Computed values

With PBEsol, we obtain for ytterbium orthoarsenate in I41/amd, no. 141 a volume of 12.5 Å³/atom. In the lab, YbAsO4 (I41/amd) shows a volume of 12.64 Å³/atom (293 K, diffraction).